First-principles data

Task: estimate the evGW0@r2SCAN result for MgHg3Se4 [C2/m].
Answer: calculated band gap 0.79 eV

Q: What does HSE06 give for Ni3Ga3Al [I41/acd]?
A: The calculated band gap is 0.00 eV.

When unstrained Al (Fm-3m) is measured, the band gap is 0 eV (a metal, no gap).
Q: What does OFR2 give for Al [Fm-3m] (-3.6% uniaxial strain along [111], other dimensions held)?
A: The calculated band gap is 0.00 eV.

Task: estimate the r2SCAN result for NaLi2HfF8 [I-4].
Answer: calculated band gap 0.00 eV

Task: estimate the DD-r2SCANH result for Hg2Br3I [Cm] (at 1 GPa).
Answer: calculated band gap 3.47 eV

Task: estimate the HSE06 result for Ca3PCl3 [Pm-3m].
Answer: calculated band gap 2.75 eV

Q: What does HSE06 give for Sr2SnSe2S2 [P21/m]?
A: The calculated band gap is 2.36 eV.

Q: What does vdW-DF-cx give for beta-tripotassium hexafluoroaluminate [I4/m]?
A: The calculated band gap is 6.87 eV.

Task: estimate the HSE06 result for LaAuSnTe3 [Cmcm].
Answer: calculated band gap 0.61 eV

Q: What does PBEsol give for CrTi2NbN4 [R3m] (with the lattice vectors of CrV2NbN4)?
A: The calculated band gap is 0.00 eV.

Q: What does HISS give for palladium(IV) fluoride (PdF4) [Cmce] (remark: doubtful)?
A: The calculated band gap is 1.85 eV.

Task: estimate the HSE06 result for Ca3ZnTe4 [P-43m].
Answer: calculated band gap 2.65 eV

Q: What does HSEsol give for NaLa2AuO6 [P21/c]?
A: The calculated band gap is 3.72 eV.

Task: estimate the HSE12s result for NbAu2Zn3 [P4/mmm].
Answer: calculated band gap 0.00 eV

Task: estimate the optB86b-vdW result for Na2Hg2Te3 [R-3m].
Answer: calculated band gap 0.00 eV

Q: What does HISS give for HgCd3S3Te [R3m]?
A: The calculated band gap is 0.50 eV.

Q: What does PBEsol give for the (001) surface plane of Co2Pd3Ni4 [C2/m] (11.0-Å-thick slab)?
A: The calculated band gap is 0.00 eV.

Q: What does HSE06+D3 give for zircon-type bismuth vanadium tetraoxide?
A: The calculated band gap is 3.73 eV.

Task: estimate the GW (G₀W₀@r2SCAN) result for AgInBr2I2 [P1].
Answer: calculated band gap 3.94 eV

Q: What does HSE06 give for PbNb6O16 [Amm2]?
A: The calculated band gap is 3.05 eV.

As measured, Ba3Zr2S7 (P42/mnm) has a band gap of 1.28 eV (single crystal, 295 K, photoluminescence peak).
Task: estimate the HSE06 result for Ba3Zr2S7 [P42/mnm].
Answer: calculated band gap 1.58 eV

Q: What does HSE06 give for Ba2NiUO6 [Fm-3m]?
A: The calculated band gap is 3.24 eV.

Q: What does HSE06 give for BaFeF5 [C2/c]?
A: The calculated band gap is 4.92 eV.

Task: estimate the HSE06+D3 result for HfPt2S2Se4 [P3m1] (-2.4% biaxial strain parallel to (0001)).
Answer: calculated band gap 0.95 eV

Q: What does HSEsol give for Sr2ScNbO6 [I4/m]?
A: The calculated band gap is 4.49 eV.

Task: estimate the LDA result for InBSb2 [R3m].
Answer: calculated band gap 0.00 eV

Q: What does PBEsol give for Hf4RuAlC2 [P-6m2]?
A: The calculated band gap is 0.00 eV.

When unstrained PtGe2 (Pnnm) is measured, the band gap is 0 eV (metallic, no gap).
Task: estimate the HSE12 result for platinum digermanide (PtGe2) [Pnnm] (uniaxial [001] strain of +3.6%, laterally clamped).
Answer: calculated band gap 0.00 eV

Task: estimate the LAK result for La3ScBiSb3 [Amm2].
Answer: calculated band gap 0.00 eV

Task: estimate the HSE06 result for Ba3La6Fe2Co [P-31m].
Answer: calculated band gap 0.00 eV

When LiInTe2 (I-42d) is measured, the band gap is 1.46 eV (chalcopyrite).
Task: estimate the r2SCAN result for chalcopyrite LiInTe2 [I-42d].
Answer: calculated band gap 1.91 eV

Task: estimate the r2SCAN result for CaPdO3 [P6322].
Answer: calculated band gap 1.99 eV